We ran PET-OMAD-S (machine-learned potential) on AlCu (space group Pmmn) and found that its cell volume per atom is 13 A^3/atom. Experimentally, AlCu (C2/m) has a volume of 14.03 Å³/atom (diffraction). We ran GFN1-xTB (tight binding) on wurtzite BP (+2.4% biaxial strain in the (11-20) plane) and found that its cell volume per atom is 12 A^3/atom. Experimentally, unstrained BP (F-43m) has a volume of 11.68 Å³/atom (diffraction). When rutile GeO₂ is calculated with GGA-PBE, the cell volume per atom is 10 A^3/atom. Experimentally, it has a volume of 9.21 Å³/atom (diffraction). When CaAlSiH (space group P3m1) (-2% biaxial strain in the (0001) plane) is calculated with PET-OMAD-S (machine-learned potential), the cell volume per atom is 16 A^3/atom. We ran GGA-PBEsol on hexagonal B₂Ta and found that its cell volume per atom is 9 A^3/atom. In experiments on B2Ta (P6/mmm), the volume is 8.90 Å³/atom (diffraction). We ran r²SCAN+rVV10 on Ba₃C₂Ge₄ (space group Ibam) and found that its cell volume per atom is 27 A^3/atom. We ran DFT-LDA on rock-salt CZr (+1.5% biaxial strain in the (001) plane) and found that its cell volume per atom is 13 A^3/atom. Experimentally, unstrained CZr (Fm-3m) has a volume of 12.98 Å³/atom (298 K, diffraction). We ran r²SCAN on MnVF6 (space group P21/c) and found that its cell volume per atom is 13 A^3/atom. We ran r²SCAN on B₆Co₁₂Gd (space group R3̄m) and found that its cell volume per atom is 10 A^3/atom. When cubic BSb is calculated with AM05, the cell volume per atom is 18 A^3/atom. When I₂ORb₄ (space group I4/mmm) is calculated with r²SCAN+rVV10, the cell volume per atom is 39 A^3/atom. When BNO₄ (space group I4̄) is calculated with GGA-PBEsol, the cell volume per atom is 8 A^3/atom. We ran r²SCAN on ScOsGe (space group P-62m) and found that its cell volume per atom is 16 A^3/atom. When CrCsF₄ (space group P6̄2m) is calculated with r²SCAN+rVV10, the cell volume per atom is 17 A^3/atom. Experimentally, it has a volume of 17.28 Å³/atom (293 K, diffraction). We ran GGA-PBEsol on rock-salt TiC (space group Fm-3m) (at 12 GPa) and found that its cell volume per atom is 9 A^3/atom. Measurements on TiC (Fm-3m) at ambient pressure find a volume of 10.13 Å³/atom (diffraction). When MgO₂Sn (space group R3m) is calculated with MACE-MPA-0 (machine-learned potential), the cell volume per atom is 16 A^3/atom. When As₂Ga₂Y₃ (space group R3̄m) is calculated with r²SCAN, the cell volume per atom is 23 A^3/atom. When zinc-blende AlAs (-1.5% biaxial strain in the (001) plane) is calculated with MACE-MPA-0 (machine-learned potential), the cell volume per atom is 23 A^3/atom. Measurements on unstrained AlAs (F-43m) find a volume of 22.67 Å³/atom (diffraction). We ran DFT-LDA on NWZr (space group P3m1) and found that its cell volume per atom is 14 A^3/atom. We ran r²SCAN on LaPd2Ge2 (space group I4/mmm) and found that its cell volume per atom is 20 A^3/atom. When AgAsSiTe (space group Pca2₁) is calculated with r²SCAN, the cell volume per atom is 26 A^3/atom. We ran r²SCAN on CaSb₂Zn₂ (space group P3̄m1) (+1% biaxial strain in the (0001) plane) and found that its cell volume per atom is 26 A^3/atom. Measurements on unstrained CaSb2Zn2 (P-3m1) find a volume of 25.50 Å³/atom (diffraction). When K2PtP2 (space group Cmcm) is calculated with GGA-PBE, the cell volume per atom is 28 A^3/atom. We ran r²SCAN on Ba₂F₅IMn (space group Immm) and found that its cell volume per atom is 20 A^3/atom. When BeCa₂N₆Si₃ (space group P1) is calculated with r²SCAN, the cell volume per atom is 11 A^3/atom. We ran PBEsol+D3(BJ) on LiAlSi (space group F-43m) (+2% biaxial strain in the (110) plane) and found that its cell volume per atom is 17 A^3/atom. Experimentally, unstrained LiAlSi (F-43m) has a volume of 17.38 Å³/atom (diffraction). When Fe₂RuSb₃V₃ (space group Imm2) is calculated with r²SCAN+rVV10, the cell volume per atom is 17 A^3/atom. We ran DFT-LDA on zinc-blende ZnS (space group F-43m) and found that its cell volume per atom is 19 A^3/atom. As measured, it has a volume of 19.84 Å³/atom (diffraction). When CoGeH₂Y (space group P6̄m2) is calculated with r²SCAN+rVV10, the cell volume per atom is 12 A^3/atom. We ran GGA-PBEsol on CHfN₃V₃ (space group P4mm) and found that its cell volume per atom is 9 A^3/atom. We ran r²SCAN on GaMoRu₂ (space group Fm3̄m) and found that its cell volume per atom is 14 A^3/atom. When NiPdScSi₃ (space group I4/mmm) is calculated with r²SCAN, the cell volume per atom is 15 A^3/atom.